First-principles data

epsilon-Fe by DFT-r2SCAN → S at 298.15 K 23.03 J/(mol K); vs observed: Fe (Im-3m): standard entropy 27.15 J/(mol K) (298 K, heat capacity)
Ti-Al compound TiAl (#194) by DFT-PBEsol → S at 298.15 K 54.60 J/(mol K); vs observed: TiAl (δ): standard entropy 52.3 J/(mol K) (298 K)
CaMg2Sb2 (calcium magnesium antimonide) (#164), P = 4 GPa by DFT-PBEsol → S at 298.15 K 167.95 J/(mol K)
Be-Sc compound Be5Sc (#191) by DFT-r2SCAN → S at 298.15 K 74.28 J/(mol K)
ScS (scandium sulfide) (#187) by DFT-r2SCAN → S at 298.15 K 52.42 J/(mol K)
2H-AuAlO2 by DFT-r2SCAN → S at 298.15 K 74.44 J/(mol K)
K3Cu3P2 (potassium copper phosphide) (#166) by DFT-PBEsol → S at 298.15 K 299.76 J/(mol K)
AlN (aluminum nitride) (#160) by DFT-PBEsol → S at 298.15 K 20.22 J/(mol K); vs observed: AlN (P63mc): standard entropy 20.2 J/(mol K) (298.15 K, evaluated compilation)
BaSrAg2P2 (barium strontium silver phosphide) (#164) by PET-OMAD-S (machine-learned potential) → S at 298.15 K 235.80 J/(mol K)
Sr2SSe (#166) by DFT-r2SCAN → S at 298.15 K 148.24 J/(mol K)
TlInS2 (thallium indium sulfide) (#160) by PET-OMAD-S (machine-learned potential) → S at 298.15 K 163.88 J/(mol K)
BaMg2SbBi (#156) by DFT-PBEsol → S at 298.15 K 205.40 J/(mol K)
CuSiPS (R3m) by DFT-r2SCAN → S at 298.15 K 95.12 J/(mol K)
BaO (barium oxide) (#194), wurtzite-type initial configuration by PET-OMAD-S (machine-learned potential) → S at 298.15 K 69.28 J/(mol K); vs observed: BaO (cubic, Fm-3m): standard entropy 70 J/(mol K)
VGeSi (I4mm) by DFT-PBEsol → S at 298.15 K 72.33 J/(mol K)
ZrAl2Ge (zirconium aluminum germanide) (#139) by PET-OMAD-S (machine-learned potential) → S at 298.15 K 114.12 J/(mol K)
Sc2RuIr (P4/mmm) by DFT-PBEsol → S at 298.15 K 123.60 J/(mol K)
Sr3Se2Te (P-3m1) by DFT-r2SCAN → S at 298.15 K 254.46 J/(mol K)
Nb-W compound NbW3 (#123) by PET-OMAD-S (machine-learned potential) → S at 298.15 K 130.92 J/(mol K)
KInS2 (potassium indium sulfide) (#160) by DFT-r2SCAN → S at 298.15 K 132.52 J/(mol K)
CuPt-ordered Ga2PAs by DFT-PBEsol → S at 298.15 K 117.44 J/(mol K)
ZrTaN2 (P-3m1) by DFT-PBEsol → S at 298.15 K 81.72 J/(mol K)
CaLuS2 (calcium lutetium sulfide) (#123) by PET-OMAD-S (machine-learned potential) → S at 298.15 K 128.12 J/(mol K)
hexagonal close-packed Ru by DFT (LDA) → S at 298.15 K 27.22 J/(mol K); vs observed: standard entropy 28.9 J/(mol K) (hcp, 298 K)
VB2 (vanadium boride) (#166) by DFT-PBEsol → S at 298.15 K 34.83 J/(mol K); vs observed: VB2 (P6/mmm): standard entropy 30.12 J/(mol K) (298.15 K)
W-Ir-Rh compound W2IrRh (#123) by DFT-PBEsol → S at 298.15 K 137.52 J/(mol K)
AuInS2 (gold indium sulfide) (#166) by DFT-r2SCAN → S at 298.15 K 143.52 J/(mol K)
BaMg2As2 (barium magnesium arsenide) (#139) by DFT-PBEsol → S at 298.15 K 180.15 J/(mol K)
CdAlSbS (#160) by DFT-r2SCAN → S at 298.15 K 136.16 J/(mol K)
hcp Cu (P63/mmc) by PET-OMAD-S (machine-learned potential) → S at 298.15 K 32.11 J/(mol K); vs observed: Cu (fcc, Fm-3m): standard entropy 33.3 J/(mol K) (298 K)
L11-ordered AuCu by DFT-r2SCAN → S at 298.15 K 87.80 J/(mol K); vs observed: AuCu (phase not stated): standard entropy 19.1 cal/(mol K) (298.15 K)
CuCNSe (#160) by DFT-r2SCAN → S at 298.15 K 118.76 J/(mol K)